NaErTe2 (R-3m) by r²SCAN => volume per atom 31.3 Å³/atom
TaNb4Ge3 (I4/mcm) by r2SCAN+D3(BJ) => volume per atom 16.4 Å³/atom
NaTl2TiI6 (P1) by r2SCAN+U+rVV10 => volume per atom 38.2 Å³/atom
LaMgZn (P-6m2) by r²SCAN => volume per atom 25.2 Å³/atom
SrHg3 (P6_3/mmc) by r²SCAN => volume per atom 27.2 Å³/atom
Ru2CuAl3 (P4/mmm) by WC => volume per atom 13.2 Å³/atom
Zr4Ga3Al (Pmm2) by r²SCAN => volume per atom 19.4 Å³/atom
Sr2MgGeN (P4/mmm) by r²SCAN => volume per atom 23.3 Å³/atom
SrMg2Bi2 (C2/m) by r2SCAN+rVV10 => volume per atom 31.5 Å³/atom
AgNp2I8 (C2/m) by r2SCAN+rVV10 => volume per atom 37.3 Å³/atom
FeTi7F24 (P-1) by r2SCAN+U => volume per atom 14.0 Å³/atom
FeNi2ZnN (P4/mmm) by LDA => volume per atom 10.0 Å³/atom
Ca2GeS4 (Pnma) by r²SCAN => volume per atom 25.4 Å³/atom
Cl (Cmce), at 2 GPa by BLYP+D3 => volume per atom 24.7 Å³/atom [experiment: Cl (Cmce) at ambient pressure: volume = 28.86 Å³/atom (113 K, diffraction)]
Sc2ZnAl3 (R-3m) by r²SCAN => volume per atom 17.6 Å³/atom
La2AsTe (R-3m), +1% biaxial strain in the (11-20) plane by HSE06 => volume per atom 31.9 Å³/atom
MoAs2Te2 (R-3m) by r2SCAN+rVV10 => volume per atom 25.7 Å³/atom
MgCuAs (P4/nmm) by r²SCAN => volume per atom 16.4 Å³/atom [experiment: volume = 16.31 Å³/atom (diffraction)]
TbMn2O5 (Pbam) by r2SCAN+U => volume per atom 11.0 Å³/atom
WCu3As4 (Cm) by r2SCAN+rVV10 => volume per atom 16.6 Å³/atom
LaB6 (Pm-3m) by LAK => volume per atom 10.4 Å³/atom [experiment: volume = 10.26 Å³/atom (diffraction)]
ZrCu2P2 (P-3m1) by r²SCAN => volume per atom 15.4 Å³/atom
Fe3Pt2Pd (Imma), spins alternating (110) planes by PBEsol => volume per atom 13.2 Å³/atom
Lu4(Te4O10)(SO4)4 (P-1) by r²SCAN => volume per atom 14.6 Å³/atom [experiment: volume = 14.28 Å³/atom (100 K, diffraction)]